DFT results

Q: What does HSEsol give for NaMg16Zn15Te31F (Cm)?
A: The net magnetic moment μ is 0.00 Bohr magnetons per atom.

Q: What does DFT-r2SCAN give for Cr5SiB2 (I4/mcm)?
A: The dNN(B–B) is 1.89 Å, the closest Cr–B contact distance is 2.18 Å and the closest Cr–Si contact distance is 2.42 Å.

Task: estimate the DFT-r2SCAN result for ZnBiAgO4 (Imma).
Answer: interband ε2 at 3 eV 1.2 and interband ε2 at 5 eV 2.2

Q: What does r²SCAN+rVV10 give for AlGa4As5 (R3m)?
A: The incompressibility is 76 GPa.

Task: estimate the r²SCAN+rVV10 result for TlIn4Cl5 (I4/m).
Answer: ab-plane hole mass 0.41 m_0 and mh* (∥ c) 0.36 m_0

Q: What does DFT-r2SCAN give for Ir3Ce7 (P63mc)?
A: The net magnetic moment μ is 0.20 Bohr magnetons per atom.

Q: What does DFT-HSE06 give for CrNa2KF6 (P21/c)?
A: The size of the largest magnetic moment inside any chromium atomic sphere is 2.42 μ_B.

Q: What does r²SCAN+U give for CeTlFr2F6 (Fm-3m)?
A: The magnetic polarization J is 0.048 T.

Task: estimate the HISS result for hexagonal Co3N (-1.5% biaxial strain in the (11-20) plane) (remark: doubtful: the cell isn't fully relaxed).
Answer: density of states within about 0.2 eV of the Fermi energy 0.212 states/eV per atom, spin polarisation of the electronic states near the Fermi level -29.72 %, maximum site-projected spin moment 2.315 μ_B, E_strained − E_unstrained -20.94 meV/atom and average in-plane normal stress (+ tensile, − compressive) 4.486 GPa

Task: estimate the HSE06 with spin–orbit coupling result for AgIn5Te8 (P-42m).
Answer: thermoelectric power of the undoped crystal at 600 K -510 μV/K and thermoelectric power of the undoped crystal at 900 K -378 μV/K

Q: What does DFT-PBEsol give for CdLa3O (Pm-3m) (-1% uniaxial strain along [110])?
A: The lowest zone-center optical phonon frequency (negative if imaginary) is 68.18 cm^-1.

Q: What does HSE06, with r²SCAN's spin-orbit correction give for Ba3Si4P6 (P21/m)?
A: The calculated photodiode band gap is 1.06 eV.

Task: estimate the DFT-r2SCAN result for MnCrNbTe4 (Cm).
Answer: D(EF) 0.24 per eV per atom

Task: estimate the r²SCAN+rVV10 with HSE06 band edges result for the ilmenite-type CaSnO3(10-14)/tetragonal CdZnTe2(100) [zincblende (110)] heterojunction.
Answer: Ev(CaSnO3) - Ev(CdZnTe2) -3.16 eV and Ec(CaSnO3) - Ec(CdZnTe2) 0.113 eV

Q: What does r²SCAN+DMFT at 600 K with a fixed double counting give for Mn6NbGe6 (P6/mmm)?
A: The share of the density of states projected onto magnetic ions at the poorer gap edge in dynamical mean-field theory (0 if there is no gap or a wide band sets it) is 0.00 % and the DMFT average long-lived local moment per Mn atom is 1.72 μ_B.

Task: estimate the DFT (LDA) result for Sr3As2 (P-3m1).
Answer: average electron effective mass 0.39 m_0

Task: estimate the r²SCAN+rVV10 result for PdLi2Cl5 (Cmcm).
Answer: electric field gradient (EFG) Vzz at lithium nuclei 0.09 ×10²¹ V/m², EFG asymmetry (Li) 0.68, absolute value of the nuclear quadrupole coupling constant of lithium 0.087 MHz and highest nuclear quadrupole resonance frequency of lithium 0.047 MHz

In experiments on BeTe (F-43m), the band gap is 2.7 eV (zincblende).
Q: What does PBEsol with ACBN0's U's give for BeTe (F-43m) (on the r2SCAN structure)?
A: The calculated electronic band gap is 2.88 eV.

Task: estimate the DFT-HSE06 result for Al4Ni3Rh (Im-3m).
Answer: mean atomic volume 12.2 Å³ per atom

Q: What does r²SCAN+U give for AlFeCa2O5 (Ima2)?
A: The frequency of the highest phonon mode is 886 cm^-1, the highest zone-center longitudinal optical phonon frequency is 878 cm^-1, the average phonon frequency ⟨ω⟩ is 361 cm^-1, the Debye characteristic temperature from the first moment of the phonon spectrum is 693 K, the width of the largest phonon bandgap is 8 cm^-1 and the phonon zero-point energy EZP is 67.2 meV/atom.

Q: What does DFT-r2SCAN give for Au5AgY6 (Cmmm)?
A: The spectral extent of optical hyperbolicity is 0.00 eV and the mean ε2 over 800–2500 nm (interband only, no Drude term) is 29.

Q: What does DFT-r2SCAN give for MnZn2AgSe4 (I-42m) (remark: without LO-TO splitting)?
A: The highest optical phonon frequency at Γ is 244 cm^-1.

Task: estimate the DFT-r2SCAN result for Ni2FeS4 (Imma).
Answer: Ni 3d partial density of states at the Fermi level per eV per Ni atom 0.38, Fe 3d partial density of states at the Fermi level per eV per Fe atom 0.75 and S 3p partial density of states at the Fermi level per eV per S atom 0.23

Task: estimate the MACE-MPA-0 (machine-learned potential) result for SnAl5Pd3Ru3 (Cmm2) (+1% biaxial strain in the (001) plane).
Answer: E_strained − E_unstrained 2.519 meV/atom and average in-plane normal stress (+ tensile, − compressive) 2.775 GPa